ZnNiFe4O8 in R3m
functional: r²SCAN+U and HSE06
position of the strongest infrared absorption band: 338 1/cm
band strength A of the most intense IR absorption: 2676 km/mol
total infrared intensity: 10812 km/mol
highest LO frequency of the IR-active modes: 684 1/cm

Tl3Mn2VTe6 in C2/m
functional: r²SCAN+rVV10
on-site magnetic moment m_Mn: 4.15 μB
on-site magnetic moment m_V: 2.31 μB

PmSmTb2N4 in P2/m
functional: r²SCAN shifted to the HSE06 gap
remark: 4f levels left out
calculated absorption onset energy minus bandgap: 0.18 eV
energy at which direct absorption first reaches 10 per micrometre: 0.99 eV
direct optical absorption coefficient α at λ = 589 nm: 23 per μm
photovoltaic efficiency limit of a 0.5 μm film from direct optical transitions: 19.8 %

Tl4MnRu3O14 in R-3m, neutral oxygen vacancy defect, O-rich
functional: r2SCAN
E_f: 0.7 eV

RuPt3Ni2 in P3m1
functional: r2SCAN
magnetic moment: 0.4 μB/atom

hexagonal Ta2N in P-31m, neutral nitrogen vacancy defect, Wyckoff 2d, x = 1/3, y = 2/3, z = 0.5, nitrogen-rich growth
functional: r2SCAN
E_f: 3.4 eV

LaAgO2 in P6_3/mmc
functional: r2SCAN
energy above the convex hull: 23 meV atom⁻¹
cohesive energy E_c: 5.49 eV per atom
crystal density: 5.95 g/cc

NaReO4 in I41/a
functional: r2SCAN
Re quadrupolar coupling magnitude: 309 MHz
highest-frequency Re NQR line: 92.6 MHz
V_zz(O): 3.30 ×10²¹ V/m²
EFG asymmetry (O): 0.29
O quadrupolar coupling magnitude: 2.04 MHz
highest-frequency O NQR line: 0.603 MHz
experiment: quadrupole coupling 284.54 MHz (for Re, for ¹⁸⁷Re, at 291.8 K, by nuclear quadrupole resonance, on a powder)